Compound & Space group & System & Theory & Remark & Result & measured \\
\hline
HfTaMo6 & Amm2 & - & r2SCAN & - & Mo–Mo nearest-neighbor distance 2.74 Å; shortest Ta–Mo bond length 2.76 Å; shortest Hf–Mo bond length 2.77 Å & - \\
trigonal Mn$_3$LiS$_4$F$_2$ & P$\bar{3}$m1 & uniaxial [11$\bar{2}$0] strain of +2%, laterally clamped & rVV10 & - & D(E) averaged from about 0.2 eV below to about 0.2 eV above E$_F$ 0.385 states/eV per atom; spin polarization P close to the Fermi level 64.47 %; maximum spin magnetic moment on a single atom 3.998 μ_B; energy difference ΔE with respect to the unstrained lattice 2.051 meV per atom; uniaxial stress σ (positive in tension) 2.037 GPa & - \\
monoclinic Ho$_2$Si$_4$CN$_6$ & P2$_1$/c & - & r2SCAN & - & 5d-projected electron count per Ho site in the occupied bands 1.3; occupied Ho 5d band center relative to the valence band maximum -2.67 eV; 3p-projected electron count per Si site in the occupied bands 1.3; occupied Si 3p band center relative to the valence band maximum -4.45 eV; 2p-projected electron count per C site in the occupied bands 3.9; occupied C 2p band center relative to the valence band maximum -2.95 eV & - \\
ScCo2 & Fd-3m & - & HSE06 & - & formation enthalpy -0.2 eV per atom & formation enthalpy = -97.49 kJ/mol (powder, direct synthesis calorimetry) \\
tetragonal intermetallic HfNi$_2$Sn$_2$ & P4/nmm & - & r2SCAN & - & unscreened free-carrier plasma energy ħω_p 3.71 eV; smallest eigenvalue of the unscreened plasma frequency tensor 3.51 eV; ħω of the lowest plasmon 14.45 eV; solar-weighted absorptance of an optically thick sample 45 %; fraction of daylight transmitted by a 10-nm-thick film 22 %; width of the energy range where the principal components of Re ε differ in sign 0.00 eV & - \\
orthorhombic intermetallic Sr$_4$CuAg$_3$ & Pmm2 & - & r2SCAN & - & shear modulus of elasticity 15.0 GPa; modulus of elasticity in tension 38.5 GPa; ν 0.29; ρ 4.97 g/cm3; bulk modulus (K) 29.7 GPa; universal elastic anisotropy index 0.30 & - \\
trigonal Ge$_3$TeSe$_2$ & P3m1 & at 300 kelvin & r2SCAN+rVV10 & - & κ-weighted median phonon group velocity for transport along the most conductive direction 1.3 km s⁻¹; κ-weighted median phonon lifetime for transport along the most conductive direction 4.5 ps & - \\
trigonal W$_6$Zn$_{10}$Mg$_{10}$ON$_{24}$Te & P3 & - & a fit to the RPA's screening (on r2SCAN's bands) & - & screening parameter 1.33 Å⁻¹ & - \\
monoclinic BiSbO$_3$ & C2/c & - & r2SCAN & - & m$_e$* at 12° from [10$\bar{1}$] 0.61 m0; electron effective mass m$_e$* along the b direction 1.7 m0; m$_e$* at 11° from [101] 1.9 m0 & - \\
orthorhombic zirconium manganese boride (Zr$_2$Mn$_5$B$_4$) & Fmmm & - & r2SCAN & - & elastic stiffness constant C$_{44}$ 138 GPa; elastic stiffness constant C$_{55}$ 83.4 GPa; elastic stiffness constant C$_{66}$ 132 GPa & - \\
Sn2TaSe6 & C2/m & - & r2SCAN+rVV10 & - & 5s-projected electron count per Sn site in the occupied bands 1.4; occupied Sn 5s band center relative to the Fermi level -7.88 eV; 5p-projected electron count per Sn site in the occupied bands 2.0; 5d-projected electron count per Ta site in the occupied bands 3.6; 4p-projected electron count per Se site in the occupied bands 4.4; occupied Se 4p band center relative to the Fermi level -3.04 eV & - \\
triclinic C$_6$H$_{18}$Cl$_2$N$_2$O$_2$ & P$\bar{1}$ & - & r2SCAN+rVV10 & - & m*$_{DOS}$ (electrons) 2.4 m0; effective density of states for electrons at room temperature 9.5e+19 per cm³; energy of the next conduction band above the lowest one 0.41 eV; hole mass 15 m0; valence band DOS mass 11 m0; N$_V$ (300 K) 9.3e+20 per cm³ & - \\
tetragonal intermetallic SrY$_4$Zn$_5$ & P4/mmm & - & r2SCAN & - & ratio of absorption cross-section to particle volume for a small sphere suspended in water at wavelengths of 400 to 700 nm 18 μm²/μm³; ratio of absorption cross-section to particle volume for a small sphere suspended in water at wavelengths of 700 to 1350 nm 7.3 μm²/μm³ & - \\
tetragonal CdGeN$_2$ & I$\bar{4}$2d & point defect $\mathrm{Sb_{Ge}}$ & DD-RSH-CAM & - & (1+/0) donor level above the valence band 2.23 eV; (1+/0) donor level below the conduction band 0.02 eV & - \\
tetragonal intermetallic Mg$_4$LaAg & P4/mmm & - & HSE06 & - & wavenumber of the lowest-lying optical phonon at the Brillouin zone centre (negative if imaginary) 65.14 cm⁻¹ & - \\
Ni14RhZn & Amm2 & - & r2SCAN & - & mean Bader atomic volume of nickel 10.7 Å3; mean Bader atomic volume of rhodium 14.3 Å3; mean Bader atomic volume of zinc 10.1 Å3 & - \\
NpFe4Al8 & I4/mmm & - & r2SCAN & - & plasma energy 2.43 eV; rms electron group velocity at E$_F$ 2.75 ×10⁵ m/s; ρλ 24.4 ×10⁻¹⁶ Ω m²; smallest intraband plasma frequency 2.39 eV; maximum plasma frequency 2.45 eV; resistivity × MFP along the best axis 23.9 ×10⁻¹⁶ Ω m² & - \\
trigonal intermetallic MnRhGa & P3m1 & - & r2SCAN & - & ρ 9.00 g/cm3; signed distance to the hull of all other phases (positive above) 25 meV per atom; atomisation energy per atom 4.36 eV per atom; DOS at the Fermi level 0.30 per eV per atom & - \\
rhombohedral tantalum selenide (TaSe$_2$) & R$\bar{3}$m & (0001)-plane biaxial strain: +3%, cell clamped out of plane & LDA & - & D(E) averaged from about 0.2 eV below to about 0.2 eV above E$_F$ 0.650 states/eV per atom; Fermi-surface average of v$_F$ 4.237 10⁵ m/s & - \\
monoclinic cesium potassium indium bromide (Cs$_2$KInBr$_6$) & P2$_1$/c & - & r2SCAN+rVV10 & - & elastic stiffness constant C$_{46}$ -0.4 GPa & - \\
monoclinic gallium aluminum arsenide (Ga$_2$Al$_3$As$_5$) & Cm & (0 1 0) surface, 6.0 Å thin film & HSE06 & - & computed direct gap E$_g$,dir 1.317 eV & - \\
orthorhombic RbSb$_2$C$_2$O$_4$F$_5$ & P2$_1$2$_1$2$_1$ & - & r2SCAN + SOC & - & hole-band spin splitting 0.00 meV; spin splitting of the conduction band 0.00 meV & - \\
Sc2SeS2 & Immm & - & Boltzmann equation in r2SCAN+rVV10 & - & coherence fraction κ$_C$/(κ$_P$ + κ$_C$) at room temperature from r2SCAN BTE calculations 1.49 %; κ$_{ph}$ anisotropy ratio (max/min, 300 K, r2SCAN-BTE) 1.87; smallest principal value of the lattice thermal conductivity tensor at room temperature from the Boltzmann transport equation with r²SCAN 7.11 W/mK; mean phonon Γ/ω at room temperature (r2SCAN BTE) 1.33 %; isotropic average of the lattice thermal conductivity tensor at room temperature (Boltzmann transport, r2SCAN meta-GGA) 10.23 W/mK; average lattice thermal conductivity at room temperature for a grain size of 20 nm (r2SCAN+rVV10) 3.95 W/mK & - \\
cadmium telluride (CdTe) & - & [001], [110] shear strain component = +3.38% & PBEsol & doubtful & relative permittivity ε$_r$ (electronic contribution, averaged over directions) 9.091; κ$_l$,avg (300 K) 6.438 W/mK; average lattice thermal conductivity of the isotopically pure crystal at room temperature 6.586 W/mK; directionally averaged long-wavelength refractive index 3.015 & unstrained CdTe (sphalerite, F-43m): thermal conductivity = 5.85 W/(m K) (300 K); unstrained CdTe (zincblende, F-43m): electronic permittivity = 7.18, refractive index = 2.6 (infrared) \\